HSE gives Mn2AlPb (space group I4mm) (remark: doubtful: differences from other cells or methods may come from unequal k-meshes, smearings or other settings) a minimum optical phonon frequency ω_min at the Γ point (imaginary modes negative) of 67.92 cm⁻¹. GGA-PBEsol predicts that NbPt2Al (space group P4/mmm) has a volume of 15.0 Å³/atom. r²SCAN predicts that TiMn2C (space group P4/nmm) has a principal EFG component V_zz at the Ti site of 3.61 ×10²¹ V/m², an asymmetry parameter of the electric field gradient at Ti of 0.00, an absolute value of the nuclear quadrupole coupling constant of titanium of 21.6 MHz, a highest NQR transition frequency for Ti of 4.62 MHz, a principal EFG component V_zz at the C site of -0.19 ×10²¹ V/m² and an asymmetry parameter of the electric field gradient at C of 0.00. r²SCAN + spin-orbit coupling gives silver bismuth sulphide (AgBiS2) (space group I41/amd) a r²SCAN energy gap with spin-orbit interaction of 0.00 eV. When AgBiS2 (phase not stated) is measured, the band gap is 0.9 eV (reflectivity). PBEsol+DMFT at 600 K with a fixed double counting, paramagnetic gives Ni3Cu13 (space group Amm2) (double counting: fixed, bands: pbesol, kelvin: 600) an E_g (DMFT, paramagnetic) of 0.0 eV, an effective mass enhancement from dynamical mean-field theory of 1.24, a DMFT Sommerfeld coefficient C_el/T per formula unit of 18.1 mJ/(mol K²), a DMFT long-time local moment along one axis in the paramagnetic state, maximum over sites of 0.10 Bohr magnetons and a maximum root-mean-square z component of the instantaneous local moment in DMFT of 0.95 Bohr magnetons. r²SCAN gives BaScPt2Ga2 (space group P-3m1) a product of resistivity and electron mean free path along the least favourable axis of 42.8 ×10⁻¹⁶ Ω m². r²SCAN gives RbNb6S8 (space group P-3) an E_form of -1.36 eV per atom. r²SCAN+rVV10 gives Hg3Mn3Se4Te2 (space group P3m1) (remark: not the ground state) an E_form of -0.45 eV per atom. r²SCAN predicts that GaMo4Se8 (space group Imm2) has an average atomic basin volume of gallium from Bader analysis of 14.7 Å3, an average atomic basin volume of molybdenum from Bader analysis of 14.2 Å3 and an average atomic basin volume of selenium from Bader analysis of 24.7 Å3. GGA-PBEsol predicts that ordered Ga0.2Al0.8As (space group I-4m2) (remark: without LO-TO splitting) has a highest phonon wavenumber at q = 0 (without LO–TO splitting) of 386 cm⁻¹. HSE06 + spin-orbit coupling gives negative charge carriers (e⁻) in Mg2AuGaSe4 (space group I-42m) a max. power factor/τ (T = 300 K) of 1.6 ×10¹⁰ W/(m K² s), a max. power factor/τ (T = 600 K) of 4.3 ×10¹⁰ W/(m K² s) and a max. power factor/τ (T = 900 K) of 7.7 ×10¹⁰ W/(m K² s). CAM-B3LYP gives ordered Sr3Si0.75Ge0.25O (space group Pm) (ε_[001] = -1.5%, uniaxial) a theoretical smallest direct gap of 3.079 eV. r²SCAN predicts that aluminogermanate sodalite Na4Al3Ge3O12Br has a frequency of the most intense IR-active phonon of 849 cm⁻¹, an IR intensity of the most intense mode of 6702 km/mol, a total infrared intensity of 11140 km/mol and a frequency of the highest polar LO mode of 932 cm⁻¹. HISS predicts that LaAg2In (space group Fm-3m) has a theoretical band-gap energy of 0.00 eV. DD-r²SCANH+SOC gives La2SeF2Cl2 (space group R-3m) (ε_[1-100] = -2.4%, uniaxial) a theoretical smallest direct gap of 4.476 eV. HSE predicts that the O(i)-F(i) associate in zincblende Si0.5Ge0.5 (ordered mixed crystal) (remark: F_i(+1) can rearrange into a lower defect; F_i can rearrange into a lower defect) has an E_b for F(i)^+1 + O(i)^0 -> (F(i)-O(i))^+1 (> 0 is attractive) of 0.71 eV. r²SCAN gives SrCa2RhO5 (space group Immm) a shear modulus of 65.5 GPa, a Young's modulus E of 169 GPa, a negative ratio of transverse to axial strain of 0.29, a ρ_calc of 4.87 g cm⁻³, a B of 134 GPa and an elastic anisotropy index Aᵁ of 2.0. r²SCAN+rVV10 gives Ir(111) on CaO(001) (rock salt structure) (remark: this method failed a lab check: a work of adhesion's change between two substrates) an interfacial cleavage energy of 1.08 J/m2, a work of adhesion (lesser of the work of separation and twice the metal surface energy) of 1.08 J/m2 and a wetting angle θ of 129 deg. r²SCAN with HSE06's shift gives a-Si0.92Y0.08O1.96 (remark: a learned potential made the glass) a theoretical Tauc optical gap of 6.979 eV and a n at 633 nm of 1.511. r²SCAN predicts that Nb4MnRh5 (space group P4/mmm) has a Mn–Rh nearest-neighbor distance of 2.65 Å and a Nb–Rh nearest-neighbor distance of 2.77 Å. GGA-PBEsol predicts that CsHS (space group P21/m) (+0.5% biaxial strain in the (010) plane) has a minimum optical phonon frequency ω_min at the Γ point (imaginary modes negative) of 15.78 cm⁻¹, an ε_∞ (isotropic average) of 2.973 and an orientationally averaged refractive index in the long-wavelength limit of 1.724. r²SCAN gives AmClF2 (space group Cmcm) an electron band mass of 26.00 mₑ. r²SCAN predicts that Ga2Ge2O7 (space group C2/m) has an incompressibility of 173 GPa. r²SCAN+rVV10 gives YAg3Cl6 (space group R-3) a DOS effective mass m_d* of the conduction band of 0.39 mₑ, an effective density of states at the conduction band edge at room temperature of 6e+18 cm^-3, an energy separation between the two lowest conduction bands of 1.02 eV, an effective mass of a hole (m*_h) of 3.7 mₑ, a hole density-of-states effective mass of 13 mₑ and a N_V (300 K) of 1.2e+21 cm^-3. r²SCAN gives La6Mg23S (space group Fm-3m) a Fermi-level DOS projected onto La 5d orbitals (per eV per La atom) of 1.84, a Fermi-level DOS projected onto La 4f orbitals (per eV per La atom) of 0.11 and a Fermi-level DOS projected onto S 3p orbitals (per eV per S atom) of 0.037. HSE gives Na(i) migration in zircon-type ZrSiO4 (q = +1) a ΔE_m ([0 0 1] direction) of 0.15 eV. r²SCAN gives La4ScAg3 (space group Pmmm) a B of 47.8 GPa. HSE predicts that PbHg2Zn2Se5 (space group R3m) has a theoretical band-gap energy of 0.67 eV. CHGNet 0.3.0 (machine-learned potential) predicts that post-perovskite magnesium metagermanate (space group Cmcm) (-1% equibiaxial strain in (100)) has a volume of 9.4 Å³/atom. In experiments on unstrained MgGeO3 (C2/c), the volume is 10.88 Å³/atom (293 K, diffraction). rVV10 gives carbon (C) (space group R-3m) ([1-100], [0001] shear strain component = +3.6%) (remark: doubtful: the cell may not be fully relaxed) an E_strain of -0.089 meV per atom and a shearing stress (τ) of -0.054 GPa. r²SCAN+rVV10 gives Sr2CuAu3Sb4 (space group P-4m2) a product of resistivity and electron mean free path along the least favourable axis of 77.7 ×10⁻¹⁶ Ω m². r²SCAN predicts that Ca3Pd2Ag3 (space group P-62m) has a theoretical band-gap energy of 0.00 eV.